| crystal | symmetry | system | method | remark | result | experimental value |
|---|---|---|---|---|---|---|
| V6IrGa | Pm-3 | - | DFT-r2SCAN | - | V-3d N(E_F) per eV per V atom 1.05; Ir-5d N(E_F) per eV per Ir atom 0.25; Ga-4s N(E_F) per eV per Ga atom 0.024; Ga-4p N(E_F) per eV per Ga atom 0.12 | - |
| Cu4AuZn8 | I4/mmm | - | DFT-r2SCAN | - | density of states at the Fermi level 0.18 per eV per atom | - |
| Cs2TiI4F2 | C2/m | - | r2SCAN + spin-orbit coupling | - | valence-band spin splitting 0.00 meV; valence-band spin-splitting coefficient α 0.00 eV Å; magnitude of the conduction-band spin splitting 0.00 meV; conduction-band spin-splitting coefficient α 0.00 eV Å | - |
| Sr3AgPd2Zn3Ga3 | Cm | - | DFT-r2SCAN | - | average distance from Pd to its 6 nearest neighbors 2.615 angstrom; average distance from Ag to its 6 nearest neighbors 2.673 angstrom | - |
| Na3LiPu2O6 | C2/m | - | r2SCAN+U | - | energy above the hull (EAH) 39 meV/atom; density ρ 6.76 g/cm3 | - |
| Cu3ZnGa | Cmcm | - | DFT-r2SCAN | - | real part ε_1 of the complex permittivity for 633 nm light -15; dielectric loss factor ε″ at 633 nm wavelength 7.3 | - |
| Zr3Mn2Cu | P4/mmm | - | DFT-r2SCAN | - | second-order elastic constant C11 145 GPa; second-order elastic constant C12 56.3 GPa; second-order elastic constant C13 79.4 GPa; second-order elastic constant C33 108 GPa; second-order elastic constant C44 59.2 GPa; second-order elastic constant C66 32.0 GPa | - |
| SnIn4Se7 | P-3m1 | - | rev-vdW-DF2 | without LO-TO splitting | highest Γ-point phonon frequency 189 1/cm | - |
| chalcopyrite silver aluminum selenide | I-42d | -1% uniaxial strain along [001] | DFT-r2SCAN | - | atomic volume 25 Å^3/atom | unstrained AgAlSe2 (I-42d): volume 23.83 Å³/atom (diffraction) |
| CsMgScF6 | Imma | - | DFT-r2SCAN | - | calculated smallest valence-to-conduction band separation at the same k-point 6.87 eV | - |
| Sc2AuGa | P4/mmm | - | DFT-r2SCAN | - | atomic volume 19 Å^3/atom | - |
| type-II clathrate germanium | - | - | DFT-r2SCAN | - | energy above the hull (EAH) 45 meV/atom; crystal binding energy relative to isolated atoms 3.83 eV per atom; density ρ 4.63 g/cm3 | Ge (diamond type, Fd-3m): cohesive energy 3.88 eV per atom (Born-Haber cycle); Ge (fcc, Fd-3m): density 5.32 g/cm³ (293 K) |
| Ba2CaCu2HgO6 (Hg-1212) | P4/mmm | at 300 K | DFT-r2SCAN | - | intragrain lattice thermal conductivity along a for a grain size of 100 nm 3.3 W m⁻¹ K⁻¹; b-axis lattice thermal conductivity of a single 100 nm grain 3.3 W m⁻¹ K⁻¹; lattice thermal conductivity κ_L of an individual 100 nm crystallite along the c axis 1.2 W m⁻¹ K⁻¹ | - |
| ZrTiAs2Te2 | Imm2 | - | DFT-r2SCAN | - | atomic volume 22 Å^3/atom | - |
| CaZnAsH | R-3m | - | PET-MAD-S 1.6 (machine-learned potential) | without LO-TO splitting | highest Γ-point phonon frequency 1243 1/cm | - |
| Sc4InBiN2 | P-6m2 | - | DFT-r2SCAN | metallic, and in good metals electrons carry most of the heat | ratio of bulk to shear moduli (K/G) 1.67; longitudinal elastic wave velocity (v_l) 5.53 km/s; transverse sound velocity 3.19 km/s; Debye-averaged speed of sound 3.54 km/s; Debye temperature 407 K; minimum lattice thermal conductivity 0.99 W m⁻¹ K⁻¹ | - |